Computed values

wurtzite GaN (P63mc), complex of a Ge atom occupying a Ga lattice site and H in an interstitial position by hybrid DFT (HSE06) -> metastable (2+/+) defect level above the top of the valence band 2.94 eV, metastable (2+/+) defect level below the bottom of the conduction band 0.25 eV, metastable (+/0) defect level above the top of the valence band 1.57 eV, metastable (+/0) defect level below the bottom of the conduction band 1.63 eV
CoPd2Al3 (P4/mmm), (101) surface, 11.1 Å film by TM (remark: doubtful: it includes the strain energy of another functional's geometry) -> surface energy per unit area 2.4 J m-2
non-crystalline Si13As28Te52.5Se6.5 by r2SCAN+D3 (remark: a learned potential made the glass) -> energy of formation 0.0366 eV per atom
SrCrNiP2 (I-4m2) by DFT (r2SCAN) -> normalized volume derivative of the magnetic moment, (V/M)(dM/dV) 1.26, hydrostatic bulk modulus 76.5 GPa
C9H12N4O2S (C2/m) by r2SCAN+rVV10 -> energy above hull (E_hull) 173 meV/atom, crystal binding energy relative to isolated atoms 4.70 eV per atom, volumetric mass density 1.49 g/cm³
R-3c Ga2O3(0001) on R-3c TeO3(0001) by r2SCAN+rVV10 -> work of separation 2.95 J m-2, closest atomic contact across the interface 1.83 Å, interface dipole potential -0.107 eV
CaY2Zn (P4/mmm) by DFT (r2SCAN) -> imaginary part of the interband dielectric function at 0.5 eV 75, imaginary part of the interband dielectric function at 0.75 eV 49, imaginary part of the interband dielectric function at 1 eV 39, imaginary part of the interband dielectric function at 1.25 eV 24, imaginary part of the interband dielectric function at 1.5 eV 22, imaginary part of the interband dielectric function at 2 eV 16
ScIn3N4 (Pm-3m) by MS2 -> cell volume per atom 12 Å³ per atom
Mo4GeSi7 (Pmm2) by HISS -> computed VBM–CBM gap 0.0 eV
cubic scandium dodecaboride (110)/cubic zirconia (110) stack by r2SCAN+rVV10 -> closest atomic contact across the interface 1.43 Å, interface dipole potential 2.40 eV
amorphous As30Si14Ge5Se51 by DFT (r2SCAN) (remark: a learned potential made the glass) -> ε_s 8.689
Pd5B (P21/c), F in an interstitial position by DFT (r2SCAN) -> F binding energy (one added atom) -0.10 eV, excess volume of the cell with one added F atom over the pristine cell 14.3 Å^3, change in total magnetic moment of the cell on adding one F atom 0.00 μB
Cs2ReF6 (P-3m1) by DFT (r2SCAN) -> electron occupation of the 5p subshell per cesium atom 6.0, occupied Cs 5p band center relative to the valence band maximum -7.55 eV, electron occupation of the 5d subshell per rhenium atom 4.4, occupied Re 5d band center relative to the valence band maximum -3.37 eV, electron occupation of the 2p subshell per fluorine atom 5.6, occupied F 2p band center relative to the valence band maximum -4.93 eV
HfZr5P6 (C2/m) by DFT (r2SCAN) -> real part of the relative permittivity at 633 nm -0.71, ε_2 at 633 nm 7.0
HfIrCu (Cmcm) by DFT (r2SCAN) -> reflectivity (450 nm) 47 %, reflectivity (550 nm) 52 %, reflectivity (633 nm) 58 %, reflectivity (650 nm) 58 %
Ba2Cu2SeSF2 (P4mm) by hybrid DFT (HSE06) -> computed minimum direct band gap 2.65 eV, computed band-gap energy (incl. SOC) 2.63 eV
Mg3Rh3Sb (R-3m) by DFT (r2SCAN) -> modulus of elasticity in shear 55.8 GPa, Young modulus 145 GPa, ν 0.30, volumetric mass density 7.01 g/cm³, hydrostatic bulk modulus 118 GPa, universal anisotropy 0.28
Cd2Zr3O8 (C2/m), +1.5% biaxial strain in the (010) plane by hybrid DFT (HSE06) -> length of lattice vector a 10.86 Å, b lattice parameter 6.384 Å, unit cell dimension c 5.612 Å, volumetric mass density 5.503 g/cm³, average nearest-neighbor distance 2.107 Å, shortest O–neighbor distance in the first coordination shell 2.050 Å
Ge4SeS3(-112) surface (P-1), 2 S termination above Se by r2SCAN+rVV10 -> computed surface band gap 1.10 eV
Sc3AlN2(0001) surface (P63/mmc), Al termination above Sc and, on the other side, Sc termination above N by DFT (r2SCAN) -> mean specific surface energy 1.84 J m-2, average of the principal surface stresses (mean of both faces, tension positive) 1.9 N/m
Ag3CrO4Cl (P4/nmm) by DFT (r2SCAN) -> modulus of elasticity in shear 9.0 GPa, Young modulus 25.8 GPa, ν 0.44, volumetric mass density 5.54 g/cm³, hydrostatic bulk modulus 66.8 GPa, universal anisotropy 0.73
NaInO2 (R-3m), -2.4% uniaxial strain along [1-100] by PBEsol+D3(BJ) -> cell volume per atom 12 Å³ per atom
Ba2Mg2As2O (I4/mmm) by DFT (r2SCAN) -> wavenumber of the lowest-lying optical phonon at the Brillouin zone centre (negative if imaginary) 69.37 cm-1
Ca2LaIr2 (Immm) by DFT (r2SCAN) -> unscreened plasma energy of the conduction electrons 3.59 eV, minimum unscreened plasma energy over polarizations 2.68 eV, first (lowest) plasmon energy 11.71 eV, solar energy absorption of an opaque layer 49 %, daylight transmittance of a 10 nm film 28 %, spectral width of the hyperbolic regime 0.00 eV
Nd2(CO3)3 (I213) by DFT (r2SCAN) -> carbon electric field gradient (V_zz) 2.96 ×10²¹ V/m², C-site field-gradient asymmetry parameter 0.09
RbK2Bi(11-20) surface (P-6m2), slab thickness = 9.3 Å by hybrid DFT (HSE06) (remark: doubtful: the gap is so narrow that the bands may be crossed or inverted) -> computed VBM–CBM gap 0.1 eV
tetragonal copper indium sulfide (110)/orthorhombic yttrium fluoride (010) stack by r2SCAN+rVV10 -> closest atomic contact across the interface 2.13 Å
Ba2LaSbO6 (R-3) by DFT (r2SCAN) -> energy separation between the two highest valence bands 0.05 eV
CaRuIn4 (Cmcm) by DFT (r2SCAN) -> shortest Ru–In bond length 2.67 Å, NN In–In separation 3.02 Å, shortest Ca–In bond length 3.28 Å
Ba2TiS4 (Pnma) by r2SCAN+rVV10 -> cell volume per atom 27 Å³ per atom [measured: volume 27.27 Å³/atom (diffraction)]
Co2In2O7 (I41/amd) by r2SCAN+U and HSE06 -> static dielectric constant 19
ErCuP2 (Pnma) by DFT (r2SCAN) -> modulus of elasticity in shear 69.6 GPa, Young modulus 172 GPa, ν 0.24, volumetric mass density 7.34 g/cm³, hydrostatic bulk modulus 109 GPa, universal anisotropy 0.04